* Sc₃Au₃Sb₄ [I4̄3d]: DFT-r2SCAN ΔEf -0.68 eV/atom
* LaMgPt₂Si₂ [P3̄m1]: DFT-r2SCAN ΔEf -1.02 eV/atom
* AcGeIrO6 [P-31c]: DFT-r2SCAN ΔEf -2.02 eV/atom
* AgZnTe2 [I-42d]: DFT-r2SCAN ΔEf -0.23 eV/atom
* spinel Ni₂GeO₄: r²SCAN+U ΔEf -1.59 eV/atom
* CuInSe2 [P-4m2]: DFT-r2SCAN ΔEf -0.56 eV/atom; vs lab value: CuInSe2 (I-42d): formation enthalpy = -200 kJ/mol
* In2AlSb2As [P3m1]: DFT-PBEsol ΔEf -0.12 eV/atom
* β-brass (CuZn): BLYP ΔEf -0.04 eV/atom; vs lab value: formation enthalpy = -23.9 kJ/mol
* HfTaTe₂Se₂ [Cm]: rVV10 ΔEf -0.72 eV/atom
* InGa6Al [Amm2]: DFT-r2SCAN ΔEf 0.14 eV/atom
* LaAlHfO₅ [C2/c]: DFT-r2SCAN ΔEf -3.60 eV/atom
* Hg₃ZnSe₃Te [Pm]: WC (remark: doubtful: it includes the strain energy of another functional's geometry) ΔEf -0.28 eV/atom
* In₄PNSb₂ [Amm2]: DFT-HSE06 ΔEf 0.07 eV/atom
* Na2HfSiO5 [P21/c], no spin: DFT-r2SCAN ΔEf -2.99 eV/atom
* tetragonal antiperovskite Li₂(OH)Cl: r²SCAN+rVV10 ΔEf -1.85 eV/atom
* Zn2HgTe3 [I212121]: MACE-MPA-0 (machine-learned potential) ΔEf -0.25 eV/atom
* InNi2Si2 [I4/mmm]: DFT-HSE06 (remark: doubtful: it includes the strain energy of another functional's geometry) ΔEf -0.15 eV/atom
* Ag₃(HSeO₄)(SeO₄) [P1]: DFT-r2SCAN ΔEf -0.57 eV/atom
* IrCo₂GeSi₂ [Amm2]: DFT-r2SCAN (remark: doubtful) ΔEf -0.15 eV/atom
* KLi₂UBr₆ [C2/c]: r²SCAN+U ΔEf -1.78 eV/atom
* Sb₄Te₃ [R3̄m]: r²SCAN+D4 ΔEf 0.03 eV/atom
* Pb3CrO6 [Cmc21]: r²SCAN+rVV10 ΔEf -1.59 eV/atom
* Cs₂TlI₃ [Immm]: r²SCAN+rVV10 ΔEf -1.39 eV/atom
* KHSeO3 [P-1]: DFT-r2SCAN ΔEf -1.29 eV/atom; vs lab value: KHSeO3 (phase not stated): formation enthalpy = -773.49 kJ/mol (polycrystal, 298.15 K, solution calorimetry)
* Heusler Ni₂FeAl: RPA@PBEsol (remark: doubtful: it includes the strain energy of another functional's geometry) ΔEf -0.31 eV/atom
* Ag₂CdGeSe₃Te [Cm]: DFT (LDA) ΔEf -0.19 eV/atom
* BaPbUCoO₆ [P4/nmm]: DFT-HSE06 (remark: doubtful: it includes the strain energy of another functional's geometry) ΔEf -2.41 eV/atom
* C₄H₅O₄NS [P1̄]: r²SCAN+rVV10 ΔEf -0.52 eV/atom
* LaPSe₄ [P2₁/m]: r²SCAN+rVV10 ΔEf -1.06 eV/atom
* HgGaAlTe₄ [I4̄]: rMS-RPBEl ΔEf -0.36 eV/atom
* PrCoC2 [Cc]: DFT-r2SCAN ΔEf -0.28 eV/atom
* Tb₄OsCl₄ [C2/c]: r²SCAN+rVV10 ΔEf -1.82 eV/atom